Simulation summary

chalcopyrite AlAgSe2 | r2SCAN | hull distance 0.0 meV/atom | cohesive energy per atom 3.62 eV/atom | D_calc 4.94 g/cm³; vs measured: density = 5.07 g/cm³ (chalcopyrite, X-ray)
Ag5Sn (C2), -3% biaxial strain in the (100) plane, other dimensions held | LDA | N(E) within ~0.2 eV of E_F 0.267 states/eV per atom | ΔE vs. the undeformed cell 30.20 meV/atom | average in-plane stress (tensile positive) -10.32 GPa
rhombohedral Ag3Mg2Sc2 (R-3m, rhombohedral) | r2SCAN | volume per atom 21 Å³/atom
LaRu2Si (Cmcm) | r2SCAN | elastic tensor component C11 204 GPa | elastic tensor component C12 101 GPa | elastic tensor component C13 91.2 GPa | elastic tensor component C22 185 GPa | elastic tensor component C23 122 GPa | elastic tensor component C33 275 GPa
tetragonal Cu2Bi2YO4Se2 (I4/mmm, tetragonal) | r2SCAN+rVV10 (remark: without LO-TO splitting) | highest-frequency Γ mode without LO–TO splitting 547 cm^-1
wurtzite GaAs (P63mc), +1.5% biaxial strain in the (11-20) plane | HSE06 (remark: without LO-TO splitting) | highest-frequency Γ mode without LO–TO splitting 264 cm^-1; vs measured: GaAs (P63mc): highest zone-centre phonon = 267 cm⁻¹ (nanostructure, Raman scattering at room temperature)
NbPtGa (F-43m) | r2SCAN | electron effective mass m* 0.19 mₑ
rhombohedral AlGeTe (R-3m, rhombohedral) | DD-RSH-CAM with spin-orbit coupling | calculated bandgap 1.5 eV
Ni6InSb (Pmm2) | r2SCAN | R at λ = 450 nm 44 % | R at λ = 550 nm 55 % | R at λ = 633 nm 60 % | R at λ = 650 nm 60 %
Y3LuCo4 (Cm), at 5 GPa | PBEsol | softest optical mode frequency at q = 0 (negative if unstable) 90.51 cm^-1
hexagonal VRbBr3 (P63cm, hexagonal) | r2SCAN+U+rVV10 | electric field gradient V_zz at Rb 1.55 ×10²¹ V/m² | asymmetry parameter of the electric field gradient at Rb 0.12 | Rb NQCC (absolute value) 5.02 MHz | highest nuclear quadrupole resonance frequency of rubidium 2.51 MHz
c-BN, C–S defect pair (C_N–S_N) | HSE06 (remark: shallow levels aren't counted) | highest charge state in which the defect is stable 1 e | lowest stable charge state 0 e